| Element | First ionization potential (eV) |
|---|---|
| B | 8.30 |
| Tl | 6.11 |
| Cs | 3.89 |
| Bk | 6.20 |